formula & method & cell volume [Å³] \\
\hline
LaRu2Si2 (I4/mmm, Z = 2, diffraction) & experiment & 177.2 \\
AlN (rock salt (B1), Fm-3m, Z = 4) & experiment & 66.09 \\
C14H15NO5 (P1, Z = 1, 223 K, diffraction) & experiment & 313.8 \\
ZnGeAs2 (chalcopyrite, I-42d, Z = 4, 298 K) & experiment & 358.8 \\
TlBr (Pm-3m, 2 atoms per cell) & experiment & 63.24 \\
Mn3P (tetragonal Ni3P-type, I-4, 32 atoms per cell, powder, 300 K, X-ray diffraction) & experiment & 384.9 \\
AgC2S2O6F6 (P-1, 17 atoms per cell, 293 K, diffraction) & experiment & 235.7 \\
CdCr2O4 (cubic spinel, Fd-3m, 56 atoms per cell, powder, 300 K, X-ray diffraction) & experiment & 635.2 \\
Nb2FeO6 (Pbcn, 36 atoms per cell, diffraction) & experiment & 414.6 \\
Pr3TiSb5 (P63/mcm, Z = 2, 295 K, diffraction) & experiment & 474 \\
Hf3Nb2Ga3 (P63/mcm, Z = 2, diffraction) & experiment & 292.8 \\
YbNiSn (Pnma, Z = 4, diffraction) & experiment & 234.8 \\
SBr (Aea2, 16 atoms per cell, diffraction) & experiment & 480.3 \\
FeGa3 (tetragonal FeGa3 type, P42/mnm, 16 atoms per cell, powder, X-ray diffraction) & experiment & 257.1 \\
Au (face-centred cubic, Fm-3m, 4 atoms per cell, X-ray diffraction) & experiment & 67.85 \\
LiF (Fm-3m, 8 atoms per cell, single crystal, from 2d of (200)) & experiment & 65.35 \\